First-principles data

FeP3O9 (space group P-1, No. 2) by HSE06 -> theoretical direct band gap 3.51 eV
RbCoF3 (space group Pm-3m) by vdW-DF3-opt2 -> theoretical direct band gap 0.53 eV
ScTaNbO6 (space group P4_2nm, No. 102) by HSE06 -> theoretical direct band gap 1.66 eV
TaNbO5 (space group Pnma, No. 62) by r²SCAN+rVV10 -> theoretical direct band gap 3.02 eV
BeAl2Se4 (space group I-4) by HSE06 -> theoretical direct band gap 3.33 eV, theoretical band gap with SOC 3.20 eV, theoretical lowest direct bandgap including spin-orbit interaction 3.20 eV
K3Ba2PaO6 (space group C2/m, No. 12) by HSE06 -> theoretical direct band gap 4.96 eV, theoretical band gap with SOC 4.67 eV, theoretical lowest direct bandgap including spin-orbit interaction 4.73 eV
In2SiF8 (space group C2/m, No. 12) by HSE06 -> theoretical direct band gap 3.37 eV, theoretical band gap with SOC 3.23 eV
CsPbSeF (space group R-3m) by HSE06 -> theoretical direct band gap 2.57 eV, theoretical band gap with SOC 1.54 eV, theoretical lowest direct bandgap including spin-orbit interaction 1.72 eV
C8H8Cl2N2 (space group P2_1/c, No. 14) by HSE06 -> theoretical direct band gap 4.31 eV, theoretical band gap with SOC 4.28 eV
Mg3PtH6 (space group Cmc2_1, No. 36) by r2SCAN -> theoretical direct band gap 1.96 eV, theoretical band gap with SOC 1.55 eV
C14H14CuN8O12 (space group P-1, No. 2) by HSE06 -> theoretical direct band gap 3.43 eV
Ag4I3Br (space group I-42m, No. 121) by HSE06 -> theoretical direct band gap 2.44 eV, theoretical band gap with SOC 2.21 eV, theoretical lowest direct bandgap including spin-orbit interaction 2.21 eV
MgZn4Se5 (space group I-4, No. 82) by HSE06 -> theoretical direct band gap 2.71 eV
defect chalcopyrite CdGa2Te4 by HSEsol -> theoretical direct band gap 1.99 eV, theoretical density 5.75 g/cm^3, signed distance to the hull of all other phases (positive above) -17 meV atom⁻¹ [experiment: density = 5.77 g/cm³ (defect chalcopyrite)]
TlInPaCl6 (space group P-31c, No. 163) by r²SCAN+rVV10 -> theoretical direct band gap 1.30 eV, theoretical band gap with SOC 1.00 eV
C16H28N10NiO10 (space group P-1, No. 2) by r²SCAN+rVV10 -> theoretical direct band gap 3.64 eV
Cs3RbZn2Cl8 (space group P-3m1, No. 164) by r²SCAN+rVV10 -> theoretical direct band gap 5.25 eV
chalcopyrite ZnSiAs2 (space group I-42d, No. 122) by HSE06 -> theoretical direct band gap 1.78 eV [experiment: smallest direct gap = 2.13 eV (chalcopyrite, 298 K)]
FeTa2F12 (space group P-1, No. 2) by HSE06 -> theoretical direct band gap 3.82 eV, theoretical band gap with SOC 3.69 eV
Ba2Gd2O5 (space group P4mm, No. 99) by r2SCAN -> theoretical direct band gap 2.72 eV
SrCaSmBiO6 (space group P-1) by r2SCAN (remark: 4f levels left out) -> theoretical direct band gap 2.85 eV, theoretical band gap with SOC 2.59 eV, theoretical lowest direct bandgap including spin-orbit interaction 2.87 eV
NaLaGa4S8 (space group Fddd, No. 70) by HSE06 -> theoretical direct band gap 3.22 eV, theoretical band gap with SOC 3.22 eV
NaGa4I5 (space group I4/m, No. 87) by HSE06 -> theoretical direct band gap 2.22 eV, theoretical band gap with SOC 2.17 eV, theoretical lowest direct bandgap including spin-orbit interaction 2.17 eV
Pr2Ru2O7 pyrochlore by HSE06 (remark: 4f levels left out) -> theoretical direct band gap 1.67 eV [experiment: band gap = 0.25 eV (at an unstated temperature, from the optical conductivity)]
chalcopyrite MgGeAs2 by HSE06 -> theoretical direct band gap 1.51 eV, theoretical band gap with SOC 1.45 eV
Rb2LiTiCl6 (space group C2/m, No. 12) by HSE06 -> theoretical direct band gap 2.79 eV
Cd2UF8 (space group I-42m, No. 121) by HSE06 -> theoretical direct band gap 3.36 eV
K4(H3PO4)(HSO4)2(SO4) (space group P1, No. 1) by HSE06 -> theoretical direct band gap 7.35 eV, theoretical band gap with SOC 7.33 eV
CsKPuBr6 (space group Cc) by r²SCAN+U -> theoretical direct band gap 1.35 eV, theoretical band gap with SOC 1.18 eV
ZnBe2Se3 (space group P31) by r²SCAN+rVV10 -> theoretical direct band gap 3.35 eV
C10H8BiCl3N2 (space group P-1, No. 2) by HSE06 -> theoretical direct band gap 3.48 eV, theoretical band gap with SOC 3.38 eV, theoretical lowest direct bandgap including spin-orbit interaction 3.41 eV
Cs2RuTe3O12 (space group R-3m, No. 166) by HSE06 -> theoretical direct band gap 2.15 eV